Computed values

Q: What does HSE06 give for Cs3NaAu2Sb2 in Pm?
A: The calculated band gap is 1.40 eV.

Q: What does r²SCAN with HSE06 band edges give for aluminum substituting for germanium (AlGe) in ordered Ge0.3125Si0.6875 in No. 1 (under growth conditions most conducive to the defect, on the 1a site at (0.49, 0.43, 0.69))?
A: The energy of formation for net charge 0 with the electron chemical potential at the VBM is 0.85 eV and the energy of formation for net charge -1 with the electron chemical potential at the VBM is 0.88 eV.

Task: estimate the r²SCAN+rVV10 shifted to the HSE06 gap result for Ba8AgAs5 in No. 82.
Answer: calculated optical absorption onset relative to E_g 0.02 eV, photon energy at which the direct absorption coefficient reaches 10 μm⁻¹ 1.55 eV, direct-transition absorption coefficient α(589 nm) 39 per μm and photovoltaic efficiency limit of a 0.5 μm film from direct optical transitions 31.2 %

Q: What does HSE06 give for La2FeGeO6 in No. 2?
A: The calculated min. direct gap is 3.70 eV.

Task: estimate the r2SCAN result for Li2AcInO4 in No. 121.
Answer: Ac 5f orbital occupancy per atom 0.5, normalized first moment of the occupied Ac 5f projected density of states about the VBM -1.55 eV, O 2p orbital occupancy per atom 5.0 and normalized first moment of the occupied O 2p projected density of states about the VBM -1.28 eV

Task: estimate the PET-OMat-S (machine-learned potential) result for RbCrSe2 in No. 160.
Answer: cell volume per atom 27.3 Å3/atom

Q: What does r2SCAN give for Y2RhCu in No. 123?
A: The 4d-projected local density of states at the Fermi level per eV per yttrium atom is 0.62, the 4d-projected local density of states at the Fermi level per eV per rhodium atom is 0.41 and the 3d-projected local density of states at the Fermi level per eV per copper atom is 0.11.

Q: What does r2SCAN give for the ScTa4B6 (010) surface in No. 65 (terminated by B over Ta, Ta, B and B)?
A: The vacuum work function is 4.89 eV.

Task: estimate the HSE06+D3 result for Na2O2 in No. 189.
Answer: calculated band gap 4.18 eV

Q: What does r2SCAN give for Hf2AlSi3 in No. 38?
A: The C_abs/V of a small sphere in water (400–700 nm) is 9.5 μm²/μm³ and the C_abs/V of a small sphere in water (700–1350 nm) is 4.8 μm²/μm³.

Q: What does r2SCAN give for MnPd4Cu3 in No. 123?
A: The modulus of elasticity in shear is 50.8 GPa, the elastic modulus is 138 GPa, the Poisson coefficient is 0.36, the theoretical density is 10.2 g/cm^3, the bulk modulus of elasticity is 163 GPa and the universal elastic anisotropy index is 4.6.

Task: estimate the r2SCAN result for cubic antiperovskite Sr3SnO.
Answer: lowest zone-center optical phonon frequency (negative if imaginary) 82.25 cm^-1

Q: What does HSE06+SOC give for electrons in AlGeS in No. 166?
A: The Seebeck coefficient S at T = 300 K and doping concentration 1e+18 cm⁻³ is -560 uV/K, the Seebeck coefficient S at T = 300 K and doping concentration 1e+19 cm⁻³ is -362 uV/K, the Seebeck coefficient S at T = 300 K and doping concentration 1e+20 cm⁻³ is -172 uV/K and the Seebeck coefficient S at T = 300 K and doping concentration 1e+21 cm⁻³ is -48 uV/K.

Q: What does r²SCAN+rVV10 give for MnN2Se2 in C2/m (remark: metallic, and in good metals electrons carry most of the heat)?
A: The B/G ratio is 1.53, the longitudinal sound velocity is 2.87 km/s, the shear sound velocity is 1.70 km/s, the average sound velocity is 1.88 km/s, the Debye temperature θ_D is 203 K and the κ_L,min is 0.46 W/(m K).

In experiments on TaCo2Al (Fm-3m), the ordered moment is 0.75 μB (for Co).
Q: What does HSE06 give for TaCo2Al in No. 225?
A: The density of states within about 0.4 eV of the Fermi energy is 0.186 states/eV per atom and the largest local magnetic moment (spin contribution) is 1.374 μ_B.

Q: What does r²SCAN+U give for Na4MnSbO6 in P1?
A: The m_e* (DOS) is 3.6 m_e, the effective density of states in the conduction band at 300 K is 1.7e+20 cm^-3, the energy difference from the first conduction band to the next with the same spin is 2.08 eV, the separation between E_c↑ and E_c↓ is 0.92 eV, the hole mass is 4.7 m_e and the density-of-states mass m_d* for holes is 5.9 m_e.